First-principles data

1. ScYGe2O7 [C2, No. 5]: r2SCAN K0 136 GPa
2. YbH2 [Pnma]: r2SCAN K0 60 GPa; vs experimental value: bulk modulus = 40.2 GPa (powder, compression in methanol-ethanol)
3. Zr2ScN3 [Immm, No. 71]: PET-MAD-S 1.6 (machine-learned potential) K0 219 GPa
4. W2V2Ti [P21/m, No. 11]: r2SCAN K0 191 GPa
5. Co3RhPt2 [R32]: r2SCAN K0 237 GPa
6. MoTiC2 [P63/mmc, No. 194]: PBEsol K0 303 GPa
7. Fe2RuTe3Se3 [Pmn21]: r2SCAN+rVV10 K0 118 GPa
8. C4H10AuO2PSe2 [Iba2, No. 45]: r2SCAN+rVV10 K0 13 GPa
9. InNb4C2P [P-6m2, No. 187]: r2SCAN K0 188 GPa
10. Fe2MnCr [F-43m, No. 216]: r2SCAN K0 118 GPa
11. Cd5SSe4 [I-4, No. 82]: PBEsol K0 54 GPa
12. ZnCuYLa [P4mm, No. 99]: PBEsol K0 64 GPa